Calculated properties

r²SCAN gives α-Ca<sub>2</sub>P<sub>2</sub>O<sub>7</sub> a mean Bader basin volume (Ca) of 12.1 Å³, a mean Bader basin volume (P) of 2.8 Å³ and a mean Bader basin volume (O) of 16.0 Å³. r²SCAN gives beta-CoSn<sub>3</sub> a net moment of 0.00 μB per atom. r²SCAN predicts that Ti<sub>8</sub>C<sub>3</sub>ON<sub>3</sub> (R-3m, #166) has a mean Bader basin volume (Ti) of 9.0 Å³, a mean Bader basin volume (C) of 12.7 Å³, a mean Bader basin volume (O) of 9.8 Å³ and a mean Bader basin volume (N) of 11.7 Å³. r²SCAN gives InCl (P-43m, #215) a density of 3.77 g/cm³ and a cohesive energy of 2.77 eV/atom. When InCl (P213) is measured, the density is 4180 kg/m³ (298 K) and the cohesive energy is 2.95 eV per atom. HSE gives BaVF5 (P212121) a theoretical band gap of 3.66 eV. r2SCAN+SOC predicts that TaW<sub>2</sub>Ti (Pm, #6) has an energy of formation of -0.02 eV per atom. r²SCAN predicts that a Zn-for-Ga substitution in Ag<sub>2</sub>GaAlO<sub>4</sub> (I-4, #82) (substituted fraction x = 1/4) has a lattice constant a of 5.017 Å, a lattice constant c of 8.305 Å, a mean distance from the doped site to its 4 nearest neighbours of 1.940 Å and a change in volume per atom of -0.119 %. r2SCAN+U predicts that Mg<sub>3</sub>MnO<sub>2</sub>(BO<sub>3</sub>)<sub>2</sub> (C2/m, #12) has a magnon bandwidth of 26 meV. r²SCAN predicts that Zr2MnZn16 (R3m) has a log moment slope with log volume of 0.69 and a hydrostatic bulk modulus of 109 GPa. GGA-PBEsol predicts that In<sub>3</sub>Al<sub>2</sub>N<sub>4</sub>As (Imm2, #44) has a volume of 15.3 Å³ per atom. SevenNet-l3i5 (machine-learned potential) gives VNi<sub>3</sub> (P6<sub>3</sub>/mmc, #194) a volume of 11.0 Å³ per atom. Measurements on VNi3 (I4/mmm) find a volume of 11.14 Å³/atom (diffraction). HSE06 + spin-orbit coupling predicts that PbSe2 (I4/mcm) has a undoped Seebeck coefficient with scattering by density of states (300 K) of 17 μV/K, a undoped Seebeck coefficient with scattering by density of states (600 K) of -15 μV/K and a undoped Seebeck coefficient with scattering by density of states (900 K) of -37 μV/K. HSE gives SrAc<sub>3</sub>Fe<sub>4</sub>O<sub>12</sub> (Amm2, #38) a theoretical band gap of 0.00 eV. r2SCAN+rVV10 gives C<sub>16</sub>H<sub>10</sub>CdN<sub>4</sub>O<sub>4</sub>S<sub>2</sub> (P-1, #2) an energy above hull of 189 meV/atom, a cohesive energy of 5.25 eV/atom and a density of 2.05 g/cm³. r²SCAN predicts that SrHfS<sub>3</sub> (C2/m, #12) has a gap slope with pressure of -23.2 meV/GPa, a theoretical gap slope with log volume of 0.94 eV, a theoretical least direct gap slope with log volume of 1.13 eV and a hydrostatic bulk modulus of 40.5 GPa. r²SCAN gives NaTa<sub>3</sub>O<sub>8</sub> (Ibam, #72) an energy above hull of 8 meV/atom, a cohesive energy of 6.99 eV/atom, a density of 8.70 g/cm³ and a formation energy with spin-orbit coupling of -3.011 eV/atom. HSE predicts that antisite Se on the Sb sublattice in Ga<sub>4</sub>SnSb<sub>2</sub>Se (I-42m, #121) has a transition level above valence band (+1/0) of 0.67 eV and a transition level below conduction band (+1/0) of 0.00 eV. r2SCAN+rVV10 predicts that BiPaTe<sub>4</sub> (P2/m, #10) has a hole density of states mass of 3.4 m_e, an effective density of valence states at 300 K of 1.5e+20 per cm³ and a distance to the next valence band of 0.13 eV. r2SCAN+rVV10 gives Li<sub>2</sub>Ba<sub>2</sub>SbP (P-6m2, #187) a mean Bader basin volume (Li) of 4.2 Å³, a mean Bader basin volume (Ba) of 29.7 Å³, a mean Bader basin volume (Sb) of 55.9 Å³ and a mean Bader basin volume (P) of 47.0 Å³. r2SCAN+rVV10 predicts that Ba<sub>4</sub>RhI<sub>2</sub>Cl (P2/m, #10) has a volume of 38.2 Å³ per atom. LAK gives a Sb-for-Sn substitution in SnZrCl<sub>6</sub> (R-3, #148) (substituted fraction x = 1/4) (remark: doubtful: it includes the strain energy of another functional's geometry) a substitution energy of 2.21 eV. r2SCAN+U gives Na<sub>4</sub>LiNi<sub>5</sub>O<sub>10</sub> (C2/m, #12) a largest spin moment within a sphere of 1.02 μB. r2SCAN+rVV10 predicts that SnSbSe<sub>2</sub>Cl (Pnma, #62) has a bulk modulus of 18 GPa. r2SCAN with HSE06's shift gives amorphous hafnium silicon oxide (Si/(Hf+Si) = 0.23) (remark: a learned potential made the glass) a theoretical Tauc gap of 5.690 eV and a refractive index at 633 nm of 1.951. r²SCAN gives CsMg4Pb2 (R-3m) a volume of 31.9 Å³ per atom. r²SCAN gives Y<sub>3</sub>Mg<sub>3</sub>Cu<sub>2</sub>Ga (P-62m, #189) a field gradient Vzz (Y) of 3.12 ×10²¹ V/m², a field gradient's asymmetry (Y) of 0.16, a field gradient Vzz (Mg) of 0.62 ×10²¹ V/m², a field gradient's asymmetry (Mg) of 0.06, a quadrupole coupling size (Mg) of 2.96 MHz and a highest NQR line (Mg) of 0.888 MHz. r2SCAN+rVV10 predicts that Sr<sub>6</sub>TeSe<sub>3</sub>S<sub>2</sub> (C2/m, #12) has a vibrational free energy (50 K) of 23 meV/atom, a vibrational free energy (100 K) of 18 meV/atom, a vibrational free energy (200 K) of -6 meV/atom, a vibrational free energy (298 K) of -41 meV/atom, a vibrational free energy (600 K) of -193 meV/atom and a vibrational free energy (1000 K) of -455 meV/atom. r²SCAN gives V2PtGe (P4/mmm) a states at Fermi level with spin-orbit coupling of 0.47 per eV per atom. r²SCAN predicts that CrAlSi (Fdd2, #43) has a states at the Fermi level per eV per atom of its element (Cr 3d) of 0.50, a states at the Fermi level per eV per atom of its element (Al 3p) of 0.041 and a states at the Fermi level per eV per atom of its element (Si 3p) of 0.049. r²SCAN gives Ti8VGa2 (Immm) a quadrupole coupling size (Ga) of 10.3 MHz and a highest NQR line (Ga) of 5.64 MHz. r²SCAN gives KLiHfO<sub>3</sub> (Cmcm, #63) a nearest neighbours (Li–O) of 1.85 Å, a nearest neighbours (Hf–O) of 2.11 Å and a nearest neighbours (K–O) of 2.80 Å. r2SCAN+U gives LiMnFeF<sub>6</sub> (P321, #150) an elastic constant (C11) of 113 GPa, an elastic constant (C12) of 49.7 GPa, an elastic constant (C13) of 54.2 GPa, an elastic constant (C33) of 91.7 GPa, an elastic constant (C44) of 36.6 GPa and an elastic constant (C14) of -8.7 GPa.